{"compound": "intermetallic VAu2", "space_group": "Cmcm, No. 63", "system": "-0.5% biaxial strain in the (001) plane", "method": "PET-OMat-S (machine-learned potential)", "remark": "doubtful", "volume per atom [A^3/atom]": 17, "lab value": "unstrained VAu2 (Cmcm): volume = 15.93 Å³/atom (diffraction)"}
{"compound": "ordered Zr0.5Ti0.5O2", "space_group": "Pc, No. 7", "method": "PET-OMat-S (machine-learned potential)", "volume per atom [A^3/atom]": 11}
{"compound": "Ta3Co4Ge4 (tantalum cobalt germanide)", "space_group": "Immm, No. 71", "method": "r²SCAN", "volume per atom [A^3/atom]": 14}
{"compound": "BeCdZn2Te4", "space_group": "Cm", "method": "r²SCAN", "volume per atom [A^3/atom]": 29}
{"compound": "AgHfNbC (silver hafnium niobium carbide)", "space_group": "P2/m, No. 10", "method": "GGA-PBEsol", "volume per atom [A^3/atom]": 15}
{"compound": "intermetallic CaCu", "space_group": "Cmcm, No. 63", "method": "r²SCAN", "volume per atom [A^3/atom]": 24}
{"compound": "Rh5Si3 (rhodium silicide)", "space_group": "Pbam, No. 55", "method": "GGA-PBEsol", "volume per atom [A^3/atom]": 13}
{"compound": "intermetallic Zr3Pb", "space_group": "P63/mmc, No. 194", "method": "HSE", "volume per atom [A^3/atom]": 23}